Simulation summary

Task: estimate the r²SCAN result for Cs2RbAg3 (P-3m1).
Answer: ρ 3.58 g/cm^3, E_compound − E_competing phases 184 meV per atom and cohesive energy 1.60 eV/atom

Q: What does r²SCAN give for Mn3CoRh2As3 (Amm2, No. 38)?
A: The ρ is 8.35 g/cm^3, the E_compound − E_competing phases is 14 meV per atom, the cohesive energy is 4.21 eV/atom and the density of states at the Fermi energy is 0.57 per eV per atom.

Task: estimate the r2SCAN+rVV10 result for Li2AgBiSe3 (Cc).
Answer: ρ 5.85 g/cm^3, E_compound − E_competing phases 67 meV per atom and cohesive energy 3.17 eV/atom

Q: What does r²SCAN give for BaBe3O4 (P6322)?
A: The ρ is 4.39 g/cm^3 and the cohesive energy is 6.04 eV/atom.

Q: What does r²SCAN give for NbIrB3 (Cmcm)?
A: The ρ is 11.00 g/cm^3, the cohesive energy is 6.95 eV/atom and the density of states at the Fermi energy is 0.25 per eV per atom.

Q: What does GGA-PBEsol give for A15 V3Sb (Pm-3n)?
A: The ρ is 7.892 g/cm^3, the mean nearest-neighbour distance is 2.507 Å, the lattice constant a is 4.871 Å and the average Sb-site bond length (12 nearest neighbors) is 2.723 Å.
Measurements on it find a = 4.941 Å (A15).

Task: estimate the r2SCAN+rVV10 result for CsRbPaF7 (P2/c, No. 13).
Answer: ρ 4.68 g/cm^3, E_compound − E_competing phases 57 meV per atom and cohesive energy 5.22 eV/atom

Task: estimate the GGA-PBE result for PrAlO3 (R-3c).
Answer: ρ 6.618 g/cm^3, mean nearest-neighbour distance 2.012 Å, lattice constant a 5.366 Å, cell length c 13.03 Å and average distance between Al and its 6 nearest neighbours 1.910 Å
As measured, it has a = 5.35, c = 13.047 Å (diffraction).

Q: What does r2SCAN+U give for BiMnO3 (P21/c, No. 14)?
A: The ρ is 8.51 g/cm^3 and the E_compound − E_competing phases is 34 meV per atom.
Experiment gives BiMnO3 (perovskite) a density of 8.43 g/cm³ (from unit-cell volume).

Q: What does GGA-PBE give for La3TiAs5 (P63/mcm)?
A: The ρ is 6.64 g/cm^3, the E_compound − E_competing phases is 0 meV per atom, the cohesive energy is 4.91 eV/atom and the density of states at the Fermi energy is 0.24 per eV per atom.

Q: What does r2SCAN+U+rVV10 give for TiVMo2O6 (R3, No. 146)?
A: The ρ is 5.79 g/cm^3.

Q: What does r2SCAN+rVV10 give for K2TaMo5S6 (Pm, No. 6)?
A: The ρ is 5.29 g/cm^3, the E_compound − E_competing phases is 74 meV per atom, the cohesive energy is 5.11 eV/atom and the density of states at the Fermi energy is 0.20 per eV per atom.

Task: estimate the r²SCAN result for BaBeSi2O6 (P1).
Answer: ρ 4.06 g/cm^3, E_compound − E_competing phases 68 meV per atom and cohesive energy 6.32 eV/atom

Q: What does r2SCAN+rVV10 give for Tl2CdSnTe4 (I-42m, No. 121)?
A: The ρ is 7.27 g/cm^3, the E_compound − E_competing phases is -16 meV per atom and the cohesive energy is 2.80 eV/atom.

Q: What does r2SCAN+U give for MoF3 (R32, No. 155)?
A: The ρ is 4.33 g/cm^3 and the E_compound − E_competing phases is 107 meV per atom.
In the lab, MoF3 (R-3c) shows a density of 4.64 g/cm³.

Task: estimate the GGA-PBEsol result for antiperovskite Sr3NSb (Pm-3m, No. 221).
Answer: ρ 4.903 g/cm^3, mean nearest-neighbour distance 2.778 Å, lattice constant a 5.130 Å and average Sr-site bond length (2 nearest neighbors) 2.565 Å
Experiment gives it a = 5.173 Å (Guinier powder XRD).